DFT results

Within PET-OMAD-S (machine-learned potential), alpha-aluminum fluoride (R-3c) is found to have an elastic constant C44 of 65.57 GPa, a Poisson's ratio (Hill average) of -0.013, a longitudinal speed of sound in a polycrystal of 6.051 km/s, a transverse speed of sound in a polycrystal of 4.307 km/s and an elastic Debye temperature of 620.9 K.

α-magnesium antimonide (at a pressure of 2 GPa) was studied in PET-OMAD-S (machine-learned potential), where its elastic constant C44 equals 22.03 GPa, its Poisson's ratio (Hill average) equals 0.312, its longitudinal speed of sound in a polycrystal equals 4.287 km/s, its transverse speed of sound in a polycrystal equals 2.243 km/s and its elastic Debye temperature equals 256.7 K. When Mg3Sb2 (P-3m1) at ambient pressure is measured, the longitudinal speed of sound is 3.794 km/s (polycrystal, resonant ultrasound spectroscopy), the transverse speed of sound is 1.984 km/s (polycrystal, resonant ultrasound spectroscopy) and the Debye temperature is 241 K (single crystal, calorimetric, T^3 term of low-temperature heat capacity).

rock-salt potassium chloride (at a pressure of 8 GPa) was studied in PBEsol, where its elastic constant C44 equals 1.66 GPa and its Poisson's ratio (Hill average) equals 0.383. Experiment gives KCl (rocksalt, Fm-3m) at ambient pressure a C44 of 6.25 GPa and a Poisson's ratio of 0.29.

Within r²SCAN, fcc silver is found to have an elastic constant C44 of 45.21 GPa, a Drude plasma energy (mean over directions) of 9.342 eV, a resistivity times mean free path, ρλ (mean over directions) of 8.495 10⁻¹⁶ Ω m², a Poisson's ratio (Hill average) of 0.369, a longitudinal speed of sound in a polycrystal of 3.712 km/s and a transverse speed of sound in a polycrystal of 1.689 km/s. When Ag (Fm-3m) is measured, the C44 is 46.1 GPa (A1, single crystal, 298 K, adiabatic), the plasma energy is 9.01 eV, the Poisson's ratio is 0.367 (isotropic), the longitudinal speed of sound is 3.6 km/s (isotropic) and the transverse speed of sound is 1610 m/s, or 1.61 km/s (298 K).

Within r²SCAN, fcc titanium is found to have an elastic constant C44 of 66.49 GPa, a Poisson's ratio (Hill average) of 0.344, a longitudinal speed of sound in a polycrystal of 6.029 km/s, a transverse speed of sound in a polycrystal of 2.938 km/s and an elastic Debye temperature of 379.6 K. Experiment gives Ti (P63/mmc) a Poisson's ratio of 0.34 (>99% pure), a longitudinal speed of sound of 6.07 km/s (polycrystal, 295 K) and a transverse speed of sound of 3.125 km/s (polycrystal, 295 K). Experiment gives Ti (phase not stated) a Debye temperature of 420 K (calorimetric, from low-temperature heat capacity).

Hg₂Pt (P4/mmm) was studied in PET-OMAD-S (machine-learned potential), where its elastic constant C44 equals 31.39 GPa, its Poisson's ratio (Hill average) equals 0.368, its longitudinal speed of sound in a polycrystal equals 3.020 km/s, its transverse speed of sound in a polycrystal equals 1.382 km/s and its elastic Debye temperature equals 166.2 K. As measured, it has a Debye temperature of 167 K (tetragonal, from recoil-free fraction, two-phase HgPt + Hg2Pt sample, 199Hg Mössbauer spectroscopy).

CaCd₂Sb₂ (P-3m1) was studied in PBEsol, where its elastic constant C44 equals 14.94 GPa, its Poisson's ratio (Hill average) equals 0.304, its longitudinal speed of sound in a polycrystal equals 3.443 km/s, its transverse speed of sound in a polycrystal equals 1.827 km/s and its elastic Debye temperature equals 200.3 K.

Within PET-OMAD-S (machine-learned potential), Hf2VN3 (P-3m1) is found to have an elastic constant C44 of 189.6 GPa, a Poisson's ratio (Hill average) of 0.284, a longitudinal speed of sound in a polycrystal of 5.995 km/s, a transverse speed of sound in a polycrystal of 3.291 km/s and an elastic Debye temperature of 500.0 K.

Within Stillinger-Weber (force field), Hg₂Te₃Zn (I-4m2) is found to have an elastic constant C44 of 17.68 GPa, a Poisson's ratio (Hill average) of 0.344, a longitudinal speed of sound in a polycrystal of 3.006 km/s, a transverse speed of sound in a polycrystal of 1.464 km/s and an elastic Debye temperature of 154.6 K.

Within PBEsol, beta-Sn (I41/amd) is found to have an elastic constant C44 of 22.15 GPa, a shear modulus (Hill average) of 16.86 GPa, a Young's modulus (Hill average) of 46.08 GPa and a Poisson's ratio (Hill average) of 0.366. Experiment gives it a C44 of 22 GPa (tetragonal, single crystal, 293 K), a shear modulus of 18.4 GPa (tetragonal), a Young's modulus of 44 GPa (β (tetragonal)) and a Poisson's ratio of 0.33 (293 K, annealed).

Within LDA, AsNaSn (P6₃mc) is found to have an elastic constant C44 of 14.72 GPa, a Poisson's ratio (Hill average) of 0.255, a longitudinal speed of sound in a polycrystal of 3.534 km/s, a transverse speed of sound in a polycrystal of 2.028 km/s and an elastic Debye temperature of 227.0 K.

Within PET-OMat-S (machine-learned potential), CNNbTi (P3m1) is found to have an elastic constant C44 of 110.8 GPa, a Poisson's ratio (Hill average) of 0.274, a longitudinal speed of sound in a polycrystal of 8.064 km/s, a transverse speed of sound in a polycrystal of 4.497 km/s and an elastic Debye temperature of 669.5 K. When CNNbTi (alloy, Fm-3m) is measured, the Poisson's ratio is 0.22 (sound velocity).

Within MACE-MPA-0 (machine-learned potential), WRhCo2 (P4/mmm) is found to have an elastic constant C44 of 191.8 GPa, a Poisson's ratio (Hill average) of 0.260, a longitudinal speed of sound in a polycrystal of 6.096 km/s, a transverse speed of sound in a polycrystal of 3.470 km/s and an elastic Debye temperature of 492.3 K.

Within PBEsol, full-Heusler Ga₂IrLi is found to have an elastic constant C44 of 88.52 GPa and a Poisson's ratio (Hill average) of 0.359.

cubic barium fluoride was studied in PBEsol, where its elastic constant C44 equals 26.17 GPa, its Poisson's ratio (Hill average) equals 0.318, its longitudinal speed of sound in a polycrystal equals 4.384 km/s, its transverse speed of sound in a polycrystal equals 2.265 km/s and its elastic Debye temperature equals 281.9 K. In experiments on it, the C44 is 25.3 GPa (293 K), the Poisson's ratio is 0.31 (cubic, 293 K, polycrystal average from single-crystal data), the longitudinal speed of sound is 4.35 km/s (fluorite, polycrystal), the transverse speed of sound is 2.28 km/s (fluorite, polycrystal) and the Debye temperature is 282 K (cubic).

Within PET-MAD-S 1.6 (machine-learned potential), MgSiO₃ (magnesium metasilicate) (R-3c) is found to have an elastic constant C44 of 46.23 GPa, a Poisson's ratio (Hill average) of 0.265, a longitudinal speed of sound in a polycrystal of 7.827 km/s, a transverse speed of sound in a polycrystal of 4.424 km/s and an elastic Debye temperature of 669.5 K. Experiment gives MgSiO3 (bridgmanite, Pnma) a transverse speed of sound of 6.69 km/s. Experiment gives MgSiO3 (enstatite, Pbca) a Debye temperature of 731 K (298 K, from elastic constants, from room-temperature elastic moduli). Experiment gives MgSiO3 (orthorhombic) a Poisson's ratio of 0.216 (single crystal, 298 K, Hill average from single-crystal elastic constants, Brillouin scattering). Experiment gives MgSiO3 (perovskite, Pnma) a longitudinal speed of sound of 10.88 km/s (298 K).

B2 RuTi (Pm-3m) (at a pressure of 6 GPa) was studied in PBEsol, where its elastic constant C44 equals 102.8 GPa, its Poisson's ratio (Hill average) equals 0.291, its longitudinal speed of sound in a polycrystal equals 6.907 km/s, its transverse speed of sound in a polycrystal equals 3.749 km/s and its elastic Debye temperature equals 519.6 K.

Within MACE-MPA-0 (machine-learned potential), C₂HfSiTa₂ (P-3m1) is found to have an elastic constant C44 of 51.25 GPa, a Poisson's ratio (Hill average) of 0.335, a longitudinal speed of sound in a polycrystal of 4.955 km/s, a transverse speed of sound in a polycrystal of 2.469 km/s and an elastic Debye temperature of 345.6 K.

Within PET-OMat-S (machine-learned potential), D022 Ga₃Ta (constrained to the TaAl₃ lattice) is found to have an elastic constant C44 of 76.00 GPa, a Poisson's ratio (Hill average) of 0.244, a longitudinal speed of sound in a polycrystal of 4.775 km/s, a transverse speed of sound in a polycrystal of 2.780 km/s and an elastic Debye temperature of 364.4 K.

Within PET-OMAD-S (machine-learned potential), AuInPd₂ (P-3m1) is found to have an elastic constant C44 of 51.87 GPa, a Poisson's ratio (Hill average) of 0.385, a longitudinal speed of sound in a polycrystal of 3.811 km/s, a transverse speed of sound in a polycrystal of 1.648 km/s and an elastic Debye temperature of 216.9 K.

Within r²SCAN, CaLi (Pm-3m) is found to have an elastic constant C44 of 11.22 GPa, a Drude plasma energy (mean over directions) of 5.695 eV, a resistivity times mean free path, ρλ (mean over directions) of 11.06 10⁻¹⁶ Ω m², a Poisson's ratio (Hill average) of 0.281, a longitudinal speed of sound in a polycrystal of 4.798 km/s and a transverse speed of sound in a polycrystal of 2.647 km/s.

B1 lanthanum monoselenide was studied in r²SCAN, where its elastic constant C44 equals 17.99 GPa, its Drude plasma energy (mean over directions) equals 5.484 eV, its resistivity times mean free path, ρλ (mean over directions) equals 12.04 10⁻¹⁶ Ω m², its Poisson's ratio (Hill average) equals 0.297, its longitudinal speed of sound in a polycrystal equals 4.321 km/s and its transverse speed of sound in a polycrystal equals 2.321 km/s.

Within PET-OMAD-S (machine-learned potential), ordered Ga₀.₇₅Al₀.₂₅Sb (R3m) is found to have an elastic constant C44 of 23.73 GPa, a Poisson's ratio (Hill average) of 0.264, a Vickers hardness (empirical estimate) of 4.078 GPa, a longitudinal speed of sound in a polycrystal of 4.012 km/s, a transverse speed of sound in a polycrystal of 2.271 km/s and an elastic Debye temperature of 245.7 K.

Within PBEsol, rock-salt barium selenide (Fm-3m) (at a pressure of 1.5 GPa) is found to have an elastic constant C44 of 14.65 GPa, a Poisson's ratio (Hill average) of 0.282, a longitudinal speed of sound in a polycrystal of 3.865 km/s, a transverse speed of sound in a polycrystal of 2.131 km/s and an elastic Debye temperature of 218.4 K.

ordered Ge₀.₇₅Sn₀.₂₅ (P-4m2) was studied in PET-OMAD-S (machine-learned potential), where its elastic constant C44 equals 36.06 GPa, its Poisson's ratio (Hill average) equals 0.278, its Vickers hardness (empirical estimate) equals 4.314 GPa, its longitudinal speed of sound in a polycrystal equals 4.131 km/s, its transverse speed of sound in a polycrystal equals 2.289 km/s and its elastic Debye temperature equals 257.5 K.

Within PET-OMAD-S (machine-learned potential), Se₄SrW (I4₁/a) is found to have an elastic constant C44 of 11.91 GPa, a Poisson's ratio (Hill average) of 0.369, a longitudinal speed of sound in a polycrystal of 2.807 km/s, a transverse speed of sound in a polycrystal of 1.278 km/s and an elastic Debye temperature of 140.3 K.

Within PET-MAD-S 1.6 (machine-learned potential), Cu₂IrNb (P4/mmm) is found to have an elastic constant C44 of 53.03 GPa, a Poisson's ratio (Hill average) of 0.386, a longitudinal speed of sound in a polycrystal of 4.488 km/s, a transverse speed of sound in a polycrystal of 1.937 km/s and an elastic Debye temperature of 269.8 K.

ordered Ta₀.₅Nb₀.₅P (P4/mmm) was studied in PET-OMAD-S (machine-learned potential), where its elastic constant C44 equals 27.13 GPa, its Poisson's ratio (Hill average) equals 0.365, its longitudinal speed of sound in a polycrystal equals 5.471 km/s, its transverse speed of sound in a polycrystal equals 2.524 km/s and its elastic Debye temperature equals 337.1 K.

Within PET-OMAD-S (machine-learned potential), hexagonal tantalum diboride is found to have an elastic constant C44 of 222.2 GPa, a Poisson's ratio (Hill average) of 0.223, a longitudinal speed of sound in a polycrystal of 6.415 km/s, a transverse speed of sound in a polycrystal of 3.829 km/s and an elastic Debye temperature of 605.8 K. When it is measured, the Debye temperature is 545 K.

Within PET-MAD-S 1.6 (machine-learned potential), CNNbV (P3m1) is found to have an elastic constant C44 of 139.7 GPa, a Poisson's ratio (Hill average) of 0.235, a longitudinal speed of sound in a polycrystal of 8.329 km/s, a transverse speed of sound in a polycrystal of 4.903 km/s and an elastic Debye temperature of 754.4 K.

Al₆Ru (R-3) was studied in PET-MAD-S 1.6 (machine-learned potential), where its elastic constant C44 equals 95.94 GPa, its Poisson's ratio (Hill average) equals 0.221, its longitudinal speed of sound in a polycrystal equals 7.302 km/s, its transverse speed of sound in a polycrystal equals 4.369 km/s and its elastic Debye temperature equals 589.3 K. Experiment gives Al6Ru (Cmcm) a Debye temperature of 458 K (polycrystal, calorimetric, T³ term of the heat capacity below 3 K).

Ag₂B₂CY (I4/mmm) was studied in PET-OMat-S (machine-learned potential), where its elastic constant C44 equals 19.37 GPa, its Poisson's ratio (Hill average) equals 0.403, its longitudinal speed of sound in a polycrystal equals 4.921 km/s, its transverse speed of sound in a polycrystal equals 1.981 km/s and its elastic Debye temperature equals 278.4 K.